{"compound": "UNSe", "space_group": "P4/nmm, #129", "method": "r2SCAN meta-GGA", "magnetisation [T]": 0.22, "spin polarisation at Fermi level [%]": 100}
{"compound": "Ga4GeSb2Te", "space_group": "I-42m, #121", "system": "donors: 5, acceptors: 5, bias: 0.3", "method": "Kwant, on bands from HSE06 with spin-orbit coupling", "tunnelling current at a reverse bias of 0.3 V [log₁₀ of A/cm²]": 6.4, "tunnelling resistance at zero bias [log₁₀ of Ω cm²]": -6.6, "peak forward tunnelling current [log₁₀ of A/cm²]": 5.2}
{"compound": "Cs3CeY2S6", "space_group": "C2/m, #12", "method": "r2SCAN+rVV10 shifted to the HSE06 gap", "refractive index at 589 nm (perpendicular to the ab plane)": 2.02, "refractive index at 589 nm (along b)": 2.08, "refractive index at 589 nm (along a)": 2.08}
{"compound": "Fe2In3", "space_group": "P-3m1, #164", "system": "+2% (0001) biaxial strain", "method": "AM05", "net magnetic moment [μB per atom]": 0.9}
{"compound": "CuCd2InS4", "space_group": "I-42m", "system": "electrons", "method": "r2SCAN+SOC", "remark": "The undoped crystal's own electrons and holes change the coefficient by 10 μV/K or more up to 10¹⁸ per cm³ at 900 K, and the second set's often at heavier doping and lower temperature too. Those values hang on the gap, and on giving electrons and holes the same relaxation time. r2SCAN usually makes a gap too narrow. HSE06 gives these bands a gap of 1.47 eV", "Seebeck coefficient at 600 K (doping 1e+18 per cm³) [μV/K]": -317, "Seebeck coefficient at 600 K (doping 1e+19 per cm³) [μV/K]": -146, "Seebeck coefficient at 600 K (doping 1e+20 per cm³) [μV/K]": -50}
{"compound": "SrCuNb2O6F", "space_group": "I-4m2, #119", "system": "free carriers (electrons)", "method": "r2SCAN+SOC", "remark": "The undoped crystal's own electrons and holes change the coefficient by 10 μV/K or more up to 10¹⁹ per cm³ at 300 K, up to 10²⁰ at 600 K and up to 10²⁰ at 900 K, and the second set's often at heavier doping and lower temperature too. Those values hang on the gap, and on giving electrons and holes the same relaxation time. r2SCAN usually makes a gap too narrow. HSE06 gives these bands a gap of 1.28 eV", "Seebeck coefficient at 900 K (doping 1e+18 per cm³) [μV/K]": -165, "Seebeck coefficient at 900 K (doping 1e+19 per cm³) [μV/K]": -164, "Seebeck coefficient at 900 K (doping 1e+20 per cm³) [μV/K]": -157, "Seebeck coefficient at 900 K (doping 1e+21 per cm³) [μV/K]": -69}
{"compound": "Y2Te2S", "space_group": "Ibam, #72", "method": "r2SCAN+rVV10", "remark": "may be too low, without LO-TO splitting", "highest phonon frequency [cm-1]": 351}
{"compound": "Ca3GaAs3", "space_group": "Pnma, #62", "method": "HSE06+SOC", "undoped Seebeck coefficient with scattering by density of states (600 K) [μV/K]": 41, "undoped Seebeck coefficient with scattering by density of states (900 K) [μV/K]": -132}
{"compound": "Cu2MgSiSe2S2", "space_group": "C2", "method": "r2SCAN meta-GGA", "largest shear thickness coupling k2 [%]": 1.3, "largest clamped film e31f [C/m²]": 0.23, "largest harvesting figure [GPa]": 0.7}
{"compound": "Hf3Pt12Ga", "space_group": "P4/mmm", "method": "r2SCAN meta-GGA", "shear modulus [GPa]": 99.2, "Young's modulus [GPa]": 262, "Poisson ratio": 0.32, "density [g/cm³]": 19.3, "hydrostatic bulk modulus [GPa]": 245, "universal anisotropy index": 0.39}
{"compound": "V4O9", "space_group": "Pnma, #62", "method": "HSE06 hybrid DFT", "sizes of the largest moments within atomic spheres (V) [μB]": 0.70}
{"compound": "Cs2Hg3Ge2S8", "space_group": "P-1", "system": "at 300 K", "method": "r2SCAN+rVV10", "cubic forces at classical thermal displacements percent of harmonic": 20, "four phonon percent of heat carrying phonons scattering": 23, "tunnelling percent of conductivity": 27}
{"compound": "K0.5Na0.5TaO3/SrSnO3 on LaScO3(001)", "method": "a dielectric-dependent hybrid+SOC", "remark": "this method failed a lab check: barrier for electrons", "electron barrier from the first layer into the second [eV]": -0.00517}
{"compound": "K3NaPt2O6", "space_group": "C2/m", "method": "r2SCAN meta-GGA", "electron mass (at 20° from a) [m_e]": 1.5, "electron mass (along b) [m_e]": 2.5, "electron mass (at 20° from the normal to the ab plane) [m_e]": 10}
{"compound": "Ba3Mn2PtO9", "space_group": "R-3m", "method": "r2SCAN+SOC", "orbital moments (spins along c, Mn) [μB]": -0.003}
{"compound": "KCuF4", "space_group": "P21/c, #14", "method": "r2SCAN meta-GGA", "field gradient Vzz (K) [×10²¹ V/m²]": -1.51, "field gradient's asymmetry (K)": 0.93, "quadrupole coupling size (K) [MHz]": 2.20, "highest NQR line (K) [MHz]": 1.25}
{"compound": "TaZr2S6", "space_group": "P-3m1, #164", "method": "HSE06+D3(BJ)", "formation energy [eV per atom]": -1.6}
{"compound": "non-crystalline SiC0.316 (density 2.428 g/cm³)", "method": "r2SCAN with HSE06's shift", "remark": "a learned potential made the glass; this method failed a lab check: refractive index", "refractive index at 633 nm": 3.701}
{"compound": "ThSbTe", "space_group": "P4/nmm", "method": "r2SCAN+rVV10", "shear modulus [GPa]": 35.9, "Young's modulus [GPa]": 93.1, "Poisson ratio": 0.30, "density [g/cm³]": 8.94, "hydrostatic bulk modulus [GPa]": 76.0, "universal anisotropy index": 0.45}
{"compound": "CdS(110) [F-43m] with a CuAl2(110) [I4/mcm] overlayer", "method": "r2SCAN+rVV10 with HSE06 band edges", "remark": "this method failed a lab check: a barrier's change between two metals on one substrate", "electron barrier [eV]": 0.42, "hole barrier [eV]": 1.69}
{"compound": "BaMg4In", "space_group": "Cmcm, #63", "method": "r2SCAN meta-GGA", "quadrupole coupling size (In) [MHz]": 64.7, "highest NQR line (In) [MHz]": 10.7}
{"compound": "NiPtF6(0001) surface", "space_group": "R-3, #148", "system": "half a layer of Ni termination above 3 F, from the bulk band edges", "method": "HSE06 hybrid DFT", "surface electron affinity [eV]": 6.8}
{"compound": "L12 Cu3Ag", "space_group": "Pm-3m, #221", "method": "r2SCAN meta-GGA", "plasma frequency [eV]": 8.52, "rms Fermi velocity [×10⁵ m/s]": 11.4, "resistivity times mean free path [×10⁻¹⁶ Ω m²]": 8.02}
{"compound": "BiSAt", "space_group": "P21/m, #11", "method": "r2SCAN+D3(BJ)", "lattice constant a [Å]": 7.087, "lattice constant b [Å]": 4.202, "lattice constant c [Å]": 7.381}
{"compound": "orthorhombic silver indium sulfide", "system": "silver antisite on the indium site (Ag_In), Δμ at the growth limit of lowest defect ΔHf", "method": "r2SCAN with HSE06 band edges", "formation energy with Fermi level in mid gap [eV]": 1.09}
{"compound": "Rb5AuO2Se", "space_group": "P4/mmm", "method": "r2SCAN+rVV10", "mean electron effective mass [electron masses]": 1.00}
{"compound": "FePdOTe", "space_group": "P4/nmm, #129", "method": "r2SCAN meta-GGA", "volume [Å³ per atom]": 17}
{"compound": "zinc metavanadate (ZnV2O6)", "space_group": "P-1, #2", "experiment": "ZnV2O6 (C2): volume 11.07 Å³/atom (diffraction)", "method": "r2SCAN meta-GGA", "volume [Å³ per atom]": 11}
{"compound": "CsRbWS4", "space_group": "P21/m, #11", "method": "r2SCAN+rVV10", "distance to the next valence band [eV]": 0.00}
{"compound": "Co3Ge", "space_group": "Cmcm, #63", "method": "r2SCAN meta-GGA", "mean Bader basin volume (Co) [Å³]": 10.8, "mean Bader basin volume (Ge) [Å³]": 12.8}
{"compound": "Ga5P3As2", "space_group": "C2", "system": "-1% biaxial strain in the (010) plane", "method": "r2SCAN meta-GGA", "remark": "doubtful", "mean electron effective mass [electron masses]": 0.30}
{"compound": "Ti10Sn3Bi3", "space_group": "P-62m, #189", "method": "r2SCAN meta-GGA", "states at the Fermi level [per eV per atom]": 0.59}